DFT (PBEsol) run on chalcopyrite MgP2Si, pressure: 1 GPa finished: calculated energy gap = 1.09 eV [measured: MgP2Si (chalcopyrite, I-42d) at ambient pressure: band gap 2.03 eV]
B3PW91 run on CCl3F3Ge (C2/m), in the unit cell of CCl3F3Si finished: calculated energy gap = 6.68 eV
HSE06 hybrid DFT run on MnNi2Pt (P4/mmm) finished: calculated energy gap = 0.00 eV
SCAN+rVV10 run on MgS3Sn2 (Immm) finished: calculated energy gap = 0.18 eV
evGW0 run on GeIn2Li2S6 (Cc), r2SCAN-optimized structure finished: calculated energy gap = 3.97 eV [measured: band gap 3.45 eV]
HSE06 hybrid DFT run on Gd3La13O24 (C2) finished: calculated energy gap = 5.03 eV
HSE06 hybrid DFT run on PuO2Cl2 (Pnma) finished: calculated energy gap = 2.44 eV
r2SCAN meta-GGA run on KFeTiSe3 (P21/m) finished: calculated energy gap = 0.00 eV
HSE06 hybrid DFT run on K2NaAlH6 (Fm-3m) finished: calculated energy gap = 3.49 eV
HSE06 hybrid DFT run on NbOs2Ir (P4/mmm) finished: calculated energy gap = 0.00 eV
GW (G0W0@r2SCAN) run on NaBiHf2O6 (Imm2) finished: calculated energy gap = 4.72 eV
SCAN run on Al2AsB3P4 (R3m) finished: calculated energy gap = 0.78 eV
r2SCAN meta-GGA run on CN2V3 (P63/mmc) finished: calculated energy gap = 0.00 eV
HSE06 hybrid DFT run on AlIn2N4Sc (Amm2), pressure: 10 GPa finished: calculated energy gap = 2.60 eV
r2SCAN meta-GGA run on Mg4Ni (P4/nbm) finished: calculated energy gap = 0.00 eV
DFT-LDA run on BeHgMg2Te4 (R3m) finished: calculated energy gap = 0.85 eV
HSE06 hybrid DFT run on AgAuSe2 (P21/c) finished: calculated energy gap = 0.00 eV
r2SCAN0 run on Cu4STe5Zr2 (Cm), biaxial ε_∥ = +4.5%, (001) plane finished: calculated energy gap = 1.68 eV
r2SCAN+U run on CuGe4O12Tb2 (P-1) (remark: 4f levels left out) finished: calculated energy gap = 2.63 eV
HSE06 hybrid DFT run on Al2CdTe4 (P-42m), in the unit cell of ZnAl2Te4 finished: calculated energy gap = 2.23 eV
HSE06 hybrid DFT run on C9H4FeN2O4 (P21/c) finished: calculated energy gap = 3.16 eV
r2SCAN meta-GGA run on Pb2SSe4Te3Zn6 (Fmm2) finished: calculated energy gap = 1.33 eV
HSE06 hybrid DFT run on AcBrO8Tc2 (C2/m) finished: calculated energy gap = 3.05 eV
r2SCAN meta-GGA run on CuSCN (P63mc) finished: calculated energy gap = 2.17 eV [measured: band gap 3.6 eV]